{"formula": "rock-salt TaC", "sg": "Fm-3m", "case": "at 2 GPa", "xc": "DFT-LDA", "near-Fermi-level density of states (DOS, window half-width ≈ 0.2 eV) [states/eV per atom]": 0.299, "Fermi velocity averaged over the Fermi surface [10⁵ m/s]": 10.00}
{"formula": "NaZnSb", "sg": "P4/nmm", "xc": "PBE+SOC", "near-Fermi-level density of states (DOS, window half-width ≈ 0.2 eV) [states/eV per atom]": 0.097}
{"formula": "lanthanum aluminum germanide", "sg": "I41md, #109", "xc": "revPBE", "remark": "doubtful", "near-Fermi-level density of states (DOS, window half-width ≈ 0.2 eV) [states/eV per atom]": 0.245}
{"formula": "rock-salt TiN", "sg": "Fm-3m", "xc": "GGA-PBEsol", "near-Fermi-level density of states (DOS, window half-width ≈ 0.2 eV) [states/eV per atom]": 0.404, "Fermi velocity averaged over the Fermi surface [10⁵ m/s]": 7.307, "direction-averaged ωp [eV]": 7.927, "ρ0λ averaged over transport directions [10⁻¹⁶ Ω m²]": 5.929, "measured": "plasma energy = 7 eV"}
{"formula": "B2 CuZn", "xc": "GGA-PBE", "near-Fermi-level density of states (DOS, window half-width ≈ 0.2 eV) [states/eV per atom]": 0.253, "Fermi velocity averaged over the Fermi surface [10⁵ m/s]": 13.45, "G_Hill [GPa]": 32.96, "VRH-averaged elastic modulus E [GPa]": 90.16, "elastic modulus C11 [GPa]": 121.8, "elastic modulus C12 [GPa]": 109.8, "measured": "shear modulus = 36.9 GPa (298 K, Hill average of single-crystal elastic constants, ultrasonic), C11 = 129.1 GPa (single crystal), C12 = 109.7 GPa (single crystal); CuZn (bcc): Young's modulus = 98.067 GPa (polycrystal)"}
{"formula": "hcp yttrium", "xc": "GGA-PBEsol", "remark": "doubtful", "near-Fermi-level density of states (DOS, window half-width ≈ 0.2 eV) [states/eV per atom]": 1.946}
{"formula": "Hf1 Mo1 N2", "sg": "P-6m2, #187", "xc": "DFT-LDA", "near-Fermi-level density of states (DOS, window half-width ≈ 0.2 eV) [states/eV per atom]": 0.622, "Fermi velocity averaged over the Fermi surface [10⁵ m/s]": 2.904}
{"formula": "Al1 Na1 Si1", "sg": "P4/nmm, #129", "case": "(001)-plane biaxial strain: -2%", "xc": "GGA-PBEsol", "near-Fermi-level density of states (DOS, window half-width ≈ 0.2 eV) [states/eV per atom]": 0.172, "direction-averaged ωp [eV]": 1.824, "ωp (basal plane) [eV]": 2.210, "bare c-axis plasma frequency ωp,c [eV]": 0.462, "ρ0λ averaged over transport directions [10⁻¹⁶ Ω m²]": 58.92, "in-plane ρ0 × λ (⊥ c) [10⁻¹⁶ Ω m²]": 41.05}
{"formula": "hexagonal close-packed rhenium", "xc": "GGA-PBEsol", "near-Fermi-level density of states (DOS, window half-width ≈ 0.2 eV) [states/eV per atom]": 0.846, "Fermi velocity averaged over the Fermi surface [10⁵ m/s]": 5.542, "G_Hill [GPa]": 184.4, "VRH-averaged elastic modulus E [GPa]": 479.8, "elastic modulus C11 [GPa]": 656.5, "elastic modulus C12 [GPa]": 305.2, "measured": "shear modulus = 181 GPa (hcp), Young's modulus = 469 GPa (hcp), C11 = 618.2 GPa (hexagonal, single crystal, 298 K), C12 = 277 GPa (hexagonal, single crystal, 293 K, ultrasonic)"}
{"formula": "Ir1 Li1", "sg": "P-6m2, #187", "xc": "SCAN", "near-Fermi-level density of states (DOS, window half-width ≈ 0.2 eV) [states/eV per atom]": 0.619}
{"formula": "C15 SrPt2", "xc": "r2SCAN meta-GGA", "near-Fermi-level density of states (DOS, window half-width ≈ 0.2 eV) [states/eV per atom]": 0.621}
{"formula": "C1 Ti1 Zr1", "sg": "R3m, #160", "xc": "SCAN", "near-Fermi-level density of states (DOS, window half-width ≈ 0.2 eV) [states/eV per atom]": 0.570, "Fermi velocity averaged over the Fermi surface [10⁵ m/s]": 3.260}
{"formula": "B2 AuY", "xc": "r2SCAN meta-GGA", "near-Fermi-level density of states (DOS, window half-width ≈ 0.2 eV) [states/eV per atom]": 0.531, "Fermi velocity averaged over the Fermi surface [10⁵ m/s]": 6.765, "direction-averaged ωp [eV]": 5.520, "ρ0λ averaged over transport directions [10⁻¹⁶ Ω m²]": 12.21}
{"formula": "beryllium", "sg": "P63/mmc, #194", "case": "at 10 GPa", "xc": "DFT-LDA", "near-Fermi-level density of states (DOS, window half-width ≈ 0.2 eV) [states/eV per atom]": 0.056, "direction-averaged ωp [eV]": 5.753, "ωp (basal plane) [eV]": 6.162, "bare c-axis plasma frequency ωp,c [eV]": 4.830, "ρ0λ averaged over transport directions [10⁻¹⁶ Ω m²]": 18.91, "in-plane ρ0 × λ (⊥ c) [10⁻¹⁶ Ω m²]": 16.82}
{"formula": "C1 Nb1 V1", "sg": "P3m1, #156", "xc": "GGA-PBE", "near-Fermi-level density of states (DOS, window half-width ≈ 0.2 eV) [states/eV per atom]": 0.603, "Fermi velocity averaged over the Fermi surface [10⁵ m/s]": 2.340}
{"formula": "hcp titanium", "xc": "WC", "near-Fermi-level density of states (DOS, window half-width ≈ 0.2 eV) [states/eV per atom]": 1.060, "Fermi velocity averaged over the Fermi surface [10⁵ m/s]": 2.599, "direction-averaged ωp [eV]": 3.942, "ωp (basal plane) [eV]": 3.912, "bare c-axis plasma frequency ωp,c [eV]": 4.003, "ρ0λ averaged over transport directions [10⁻¹⁶ Ω m²]": 11.40, "measured": "plasma energy = 2.52 eV (Drude fit by eye to infrared optical constants)"}
{"formula": "B2 AuZn", "sg": "Pm-3m, #221", "case": "at 5 GPa", "xc": "GGA-PBEsol", "near-Fermi-level density of states (DOS, window half-width ≈ 0.2 eV) [states/eV per atom]": 0.228, "Fermi velocity averaged over the Fermi surface [10⁵ m/s]": 15.30, "melting temperature Tm [K]": 1026, "measured": "AuZn (Pm-3m) at ambient pressure: melting point = 744 °C"}
{"formula": "Ag1 Au1 In1 Sn1", "sg": "P3m1, #156", "xc": "GGA-PBEsol", "near-Fermi-level density of states (DOS, window half-width ≈ 0.2 eV) [states/eV per atom]": 0.327, "Fermi velocity averaged over the Fermi surface [10⁵ m/s]": 10.58, "direction-averaged ωp [eV]": 7.041, "ωp (basal plane) [eV]": 7.508, "bare c-axis plasma frequency ωp,c [eV]": 6.000, "ρ0λ averaged over transport directions [10⁻¹⁶ Ω m²]": 11.36}
{"formula": "Au1 Cu1 Ge2", "sg": "P-3m1, #164", "xc": "RPBE", "near-Fermi-level density of states (DOS, window half-width ≈ 0.2 eV) [states/eV per atom]": 0.329, "Fermi velocity averaged over the Fermi surface [10⁵ m/s]": 10.20}
{"formula": "Ag1 Cu2 Ni1", "sg": "P4/mmm, #123", "xc": "GGA-PBE", "near-Fermi-level density of states (DOS, window half-width ≈ 0.2 eV) [states/eV per atom]": 0.499, "Fermi velocity averaged over the Fermi surface [10⁵ m/s]": 4.893}
{"formula": "titanium hydride", "sg": "I4/mmm, #139", "case": "at the lattice parameters of ZrH2", "xc": "DFT-LDA", "near-Fermi-level density of states (DOS, window half-width ≈ 0.2 eV) [states/eV per atom]": 0.408, "Fermi velocity averaged over the Fermi surface [10⁵ m/s]": 2.315, "direction-averaged ωp [eV]": 2.674, "ωp (basal plane) [eV]": 2.595, "bare c-axis plasma frequency ωp,c [eV]": 2.827, "ρ0λ averaged over transport directions [10⁻¹⁶ Ω m²]": 20.23}
{"formula": "Ge1 Mg1 Sc1", "sg": "P63/mmc, #194", "xc": "GGA-PBE", "near-Fermi-level density of states (DOS, window half-width ≈ 0.2 eV) [states/eV per atom]": 0.471}
{"formula": "titanium diselenide", "case": "freestanding sheet, two monolayers stacked with a 180° twist, selenium above selenium", "xc": "PBE+D3(BJ)", "near-Fermi-level density of states (DOS, window half-width ≈ 0.2 eV) [states/eV per atom]": 0.278, "interlayer binding energy Eb of the two sheets [J m⁻²]": 0.356}
{"formula": "anti-CdI2-type silver subfluoride", "xc": "GGA-PBE", "near-Fermi-level density of states (DOS, window half-width ≈ 0.2 eV) [states/eV per atom]": 0.120}
{"formula": "B2 YZn", "sg": "Pm-3m", "xc": "DFT-LDA", "near-Fermi-level density of states (DOS, window half-width ≈ 0.2 eV) [states/eV per atom]": 1.165, "Fermi velocity averaged over the Fermi surface [10⁵ m/s]": 2.932, "direction-averaged ωp [eV]": 4.144, "ρ0λ averaged over transport directions [10⁻¹⁶ Ω m²]": 10.30}
{"formula": "In2NAs", "sg": "P-4m2", "xc": "GGA-PBE", "remark": "doubtful", "near-Fermi-level density of states (DOS, window half-width ≈ 0.2 eV) [states/eV per atom]": 0.126}
{"formula": "Pt2Si", "sg": "I4/mmm", "case": "+1.12% shear strain between [100] and [001]", "xc": "WC", "near-Fermi-level density of states (DOS, window half-width ≈ 0.2 eV) [states/eV per atom]": 0.249, "Fermi velocity averaged over the Fermi surface [10⁵ m/s]": 10.52}
{"formula": "hcp hafnium", "sg": "P63/mmc, #194", "case": "+1.5% [0001]/[11-20] shear strain", "xc": "GGA-PBEsol", "near-Fermi-level density of states (DOS, window half-width ≈ 0.2 eV) [states/eV per atom]": 0.800, "direction-averaged ωp [eV]": 4.246, "ρ0λ averaged over transport directions [10⁻¹⁶ Ω m²]": 13.36, "strain energy per atom [meV atom⁻¹]": 0.720, "shear stress [GPa]": 0.730}
{"formula": "ZnSe", "sg": "P63/mmc", "xc": "GGA-PBEsol", "near-Fermi-level density of states (DOS, window half-width ≈ 0.2 eV) [states/eV per atom]": 0.159, "Fermi velocity averaged over the Fermi surface [10⁵ m/s]": 3.525, "energy relative to zinc blende [meV atom⁻¹]": 271.6}
{"formula": "MgPdSb", "sg": "F-43m", "case": "on the lattice of MgNiSb", "xc": "GGA-PBEsol", "near-Fermi-level density of states (DOS, window half-width ≈ 0.2 eV) [states/eV per atom]": 0.356, "Fermi velocity averaged over the Fermi surface [10⁵ m/s]": 9.070}
{"formula": "Ag1 Sc1 Sn1", "sg": "F-43m, #216", "xc": "DFT-LDA", "near-Fermi-level density of states (DOS, window half-width ≈ 0.2 eV) [states/eV per atom]": 0.145}
{"formula": "silver", "sg": "Fm-3m, #225", "case": "(001)-plane biaxial strain: +1.5%, cell clamped out of plane", "xc": "r2SCAN meta-GGA", "near-Fermi-level density of states (DOS, window half-width ≈ 0.2 eV) [states/eV per atom]": 0.263, "Fermi velocity averaged over the Fermi surface [10⁵ m/s]": 14.57, "direction-averaged ωp [eV]": 9.222, "ωp (basal plane) [eV]": 9.221, "bare c-axis plasma frequency ωp,c [eV]": 9.225, "ρ0λ averaged over transport directions [10⁻¹⁶ Ω m²]": 8.630, "measured": "unstrained Ag (Fm-3m): plasma energy = 9.02 eV (Drude fit to optical data), plasma energy = 9.2 eV (Drude fit with constant interband permittivity), plasma energy = 8.88 eV (Drude fit to reflectance)"}